Values from experiment

By experiment, one obtains for EuInPd (Pnma, Z = 4, diffraction) a cell volume of 284.6 Å³.

By experiment, one obtains for Te (P3221, 3 atoms per cell, diffraction) a cell volume of 101.3 Å³.

Measurements on LaBMoO6 (P21/c, Z = 8, 173 K, diffraction) yield a cell volume of 924.2 Å³.

By experiment, one obtains for YMgNi4 (C15b, F-43m, Z = 4, 298 K, phase in as-cast multiphase alloy, some Cu on Ni sites, XRD Rietveld refinement) a cell volume of 346.5 Å³.